Computed values

Within r2SCAN+U, Y2Cu2O5 (space group Pnma, orthorhombic) is found to have a formation energy per atom of -2.51 eV/atom. Experimentally, Y2Cu2O5 (Pna21) has a formation enthalpy of -2210 kJ/mol (powder, 298.15 K).
Within DFT-r2SCAN, CaLa3Ir (space group P-1) is found to have a zz component of the Ca electric-field-gradient tensor in its principal axis system of -3.34 ×10²¹ V/m², a magnitude of e²qQ/h at the Ca site of 3.29 MHz and a highest nuclear quadrupole resonance frequency of calcium of 0.680 MHz.
Within DFT-r2SCAN, the 99Ru Mössbauer spectrum of CeRu2CP (space group Cmcm) is found to have a Ru Mössbauer shift δ (w.r.t. Ru metal) of -0.27 mm/s, a quadrupolar coupling constant at the Ru nucleus of 0.23 mm/s, a zz component of the Ru electric-field-gradient tensor in its principal axis system of 3.02 ×10²¹ V/m² and an EFG asymmetry parameter η at the Ru site of 0.91.
Within DFT-HSE06, YRhTe (space group F-43m, cubic) is found to have a theoretical minimum direct energy gap of 0.97 eV.